First-principles data

We ran r2SCAN on Sc2Ti3Ge4 in P21/c and found that its volume is 17 Å³/atom.

We ran r2SCAN on Ba2Sr3Al6 in P-6m2, no. 187 and found that its volume is 30 Å³/atom.

We ran r2SCAN on VCrRh2 in I4/mmm, no. 139 and found that its volume is 14 Å³/atom.

When Sc2Ir5Si2B in P4/mbm is calculated with r2SCAN, the volume is 14 Å³/atom.

When MnRu3Ir12 in P4/mmm is calculated with r2SCAN, the volume is 14 Å³/atom.

When Sm(IO3)3·2H2O in P-1, no. 2 is calculated with r²SCAN+rVV10, the volume is 13 Å³/atom.

We ran HISS on Ca4Ni4Al in C2/m, no. 12 (-0.75% equibiaxial strain in (010)) and found that its volume is 20 Å³/atom.

We ran r²SCAN+rVV10 on C11H11F5O3S in P-1 and found that its volume is 9 Å³/atom.

We ran r²SCAN+rVV10 on TlBiPo2 in R-3m and found that its volume is 37 Å³/atom.

When In2Ti2O7 in C2/m, no. 12 is calculated with r2SCAN, the volume is 14 Å³/atom.

When In5AlP6 in P3m1, no. 156 is calculated with LDA, the volume is 24 Å³/atom.

When Fe7Ni3 in C2/m is calculated with r2SCAN, the volume is 12 Å³/atom.

We ran rVV10 on CaBiSbF8 in Cm and found that its volume is 16 Å³/atom.

When GeSiC in P3m1 is calculated with GFN1-xTB (tight binding), the volume is 15 Å³/atom.

We ran r²SCAN+rVV10 on kesterite-type Ag2ZnGeS4 and found that its volume is 21 Å³/atom.

We ran PET-OMat-S (machine-learned potential) on AlB2-type zirconium diboride and found that its volume is 10 Å³/atom. In the lab, ZrB2 (P6/mmm) shows a volume of 10.18 Å³/atom (diffraction).

When SrCuGe3 in Fmm2 is calculated with HSE06, the volume is 20 Å³/atom.

When ZrPtSTe3 in Pm is calculated with rVV10, the volume is 27 Å³/atom.

We ran r²SCAN+rVV10 on ordered AgI0.5Br0.5 in I-42d, no. 122 and found that its volume is 32 Å³/atom.

We ran r2SCAN on HoNi4Au in F-43m, no. 216 and found that its volume is 14 Å³/atom.

We ran r²SCAN+U on Rb2UO4 in I4/mmm and found that its volume is 19 Å³/atom.

When Ba2LaWO6 in P21/c, no. 14 is calculated with r²SCAN+U, the volume is 16 Å³/atom.

We ran r2SCAN on TaCo2Cu in P4/mmm, no. 123 and found that its volume is 12 Å³/atom.

When CO2 in R-3c is calculated with rev-vdW-DF2, the volume is 14 Å³/atom. Experimentally, CO2 (Pa-3) has a volume of 14.82 Å³/atom (150 K, diffraction).